MnPd5As (space group #123), spins parallel by GGA-PBEsol → volume 15.1 Å³ per atom
C2H6OS (space group P21/c) by r2SCAN+rVV10 → volume 9.5 Å³ per atom [measured: volume 9.85 Å³/atom (2 K, diffraction)]
Mg2RhGe2 (space group #127) by r2SCAN meta-GGA → volume 17.1 Å³ per atom
Zn2OS (space group #122) by r2SCANh → volume 15.2 Å³ per atom
MnFe(BO3)2 (space group #2) by r2SCAN+U → volume 9.0 Å³ per atom
LiAgAl2Se4 (space group #82) by MACE-MPA-0 (machine-learned potential) → volume 24.6 Å³ per atom
Sr6Te2S3Se (space group #5) by HSE06 hybrid DFT → volume 31.4 Å³ per atom
Ge7C (space group Amm2), -0.8% biaxial strain in the (001) plane by GFN1-xTB (tight binding) → volume 21.3 Å³ per atom
BeS (space group #164) by PET-MAD-S 1.6+D3(BJ) (machine-learned potential) → volume 15.6 Å³ per atom
K4IO6 (space group R-3c) by r2SCAN meta-GGA → volume 17.8 Å³ per atom
C15H14CoN2O4 (space group #2) by r2SCAN+rVV10 → volume 9.4 Å³ per atom
Ti2MnFe (space group P4/mmm) by r2SCAN meta-GGA → volume 13.8 Å³ per atom
GaN (space group #136) by MACE-MPA-0 (machine-learned potential) → volume 12.1 Å³ per atom [measured: GaN (P63mc): volume 11.52 Å³/atom (diffraction)]
Y3InTe2 (space group #71) by r2SCAN meta-GGA → volume 29.7 Å³ per atom
ordered RuI1.5Cl1.5 (space group #6) by r2SCAN+rVV10 → volume 28.1 Å³ per atom
Ba2ZnSn (space group Fm-3m) by SevenNet-0 (machine-learned potential) → volume 37.2 Å³ per atom
zincblende AlAs (space group #216), -1% biaxial strain in the (001) plane by GFN1-xTB (tight binding) → volume 21.5 Å³ per atom [measured: unstrained AlAs (F-43m): volume 22.67 Å³/atom (diffraction)]
Ti2NbIn (space group #225) by r2SCAN meta-GGA → volume 17.9 Å³ per atom
MgPt2 (space group #63) by r2SCAN meta-GGA → volume 15.4 Å³ per atom
ordered K0.5Na0.5OH (space group #140) by r2SCAN meta-GGA → volume 11.8 Å³ per atom
Nb8Ag3Pd (space group #12) by MACE-MPA-0 (machine-learned potential) → volume 17.7 Å³ per atom
Rh4Sn3As (space group #6) by r2SCAN meta-GGA → volume 17.8 Å³ per atom
MgCd2SeTe2 (space group #8) by PET-MAD-S 1.6 (machine-learned potential) → volume 32.4 Å³ per atom
ScAl3 (space group #194) by r2SCAN meta-GGA → volume 17.2 Å³ per atom
InSbTe (space group #11) by r2SCAN meta-GGA → volume 34.9 Å³ per atom
V5RhGa2 (space group #115) by MACE-MPA-0 (machine-learned potential) → volume 13.6 Å³ per atom
Cd4OS3 (space group #31) by r2SCAN meta-GGA → volume 22.7 Å³ per atom
Sr2CuZn (space group #160) by HISS → volume 34.1 Å³ per atom
CoPt3 (space group #221), -0.75% uniaxial strain along [110] by GGA-PBEsol → volume 14.0 Å³ per atom [measured: unstrained CoPt3 (Pm-3m): volume 14.06 Å³/atom (diffraction)]
Li3CeNp2Se6 (space group C2/m) by r2SCAN meta-GGA → volume 25.0 Å³ per atom
Zn2HgO3 (space group #166) by HSE06 hybrid DFT → volume 12.1 Å³ per atom
LaMnTiSi2 (space group I-4m2) by r2SCAN meta-GGA (remark: doubtful) → volume 19.2 Å³ per atom